{"formula": "thortveitite-type V2Mn2O7", "xc": "r2SCAN+U", "maximum local magnetic moment [Bohr magnetons]": 4.14, "μ_0M [T]": 0.83, "energy of the lowest non-ferromagnetic order relative to the ferromagnetic state [meV per magnetic atom]": 1, "expt.": "V2Mn2O7 (alpha, triclinic, P-1): ordered moment = 5.19 μB (single crystal, for Mn, 4 K, single-crystal neutron diffraction refinement)"}
{"formula": "cubic TlTi3C", "sg": "Pm-3m, no. 221", "xc": "r²SCAN", "maximum local magnetic moment [Bohr magnetons]": 0.27, "μ_0M [T]": 0.00, "magnitude of the spin polarisation of the Fermi-level density of states [%]": 0.00, "energy of the lowest non-ferromagnetic order relative to the ferromagnetic state [meV per magnetic atom]": -6}
{"formula": "monoclinic Ni3Cu2O5", "sg": "C2/m, no. 12", "xc": "r2SCAN+U", "maximum local magnetic moment [Bohr magnetons]": 1.65, "μ_0M [T]": 0.00, "energy of the lowest non-ferromagnetic order relative to the ferromagnetic state [meV per magnetic atom]": -102}
{"formula": "tetragonal Pt2NiCo5", "sg": "P4/mmm, no. 123", "xc": "r²SCAN", "maximum local magnetic moment [Bohr magnetons]": 2.11, "μ_0M [T]": 1.37, "magnitude of the spin polarisation of the Fermi-level density of states [%]": 69, "energy of the lowest non-ferromagnetic order relative to the ferromagnetic state [meV per magnetic atom]": 50}
{"formula": "rhombohedral Mo2NbTi2", "sg": "R-3m, no. 166", "xc": "r²SCAN", "remark": "the magnetic order is undecided", "maximum local magnetic moment [Bohr magnetons]": 0.13, "μ_0M [T]": 0.04, "magnitude of the spin polarisation of the Fermi-level density of states [%]": 2, "energy of the lowest non-ferromagnetic order relative to the ferromagnetic state [meV per magnetic atom]": 1}
{"formula": "hexagonal CrTa2B6", "sg": "P6/mmm, no. 191", "xc": "r²SCAN", "maximum local magnetic moment [Bohr magnetons]": 2.40, "μ_0M [T]": 0.36, "magnitude of the spin polarisation of the Fermi-level density of states [%]": 5, "energy of the lowest non-ferromagnetic order relative to the ferromagnetic state [meV per magnetic atom]": 16}
{"formula": "BaNi2Cl6", "sg": "P21/c", "xc": "r2SCAN+U", "maximum local magnetic moment [Bohr magnetons]": 1.68, "μ_0M [T]": 0.00, "energy of the lowest non-ferromagnetic order relative to the ferromagnetic state [meV per magnetic atom]": -1}
{"formula": "tetragonal FePrGe3", "sg": "I4mm, no. 107", "xc": "r²SCAN", "remark": "4f moments left out", "maximum local magnetic moment [Bohr magnetons]": 1.55, "μ_0M [T]": 0.13, "magnitude of the spin polarisation of the Fermi-level density of states [%]": 8, "energy of the lowest non-ferromagnetic order relative to the ferromagnetic state [meV per magnetic atom]": 31}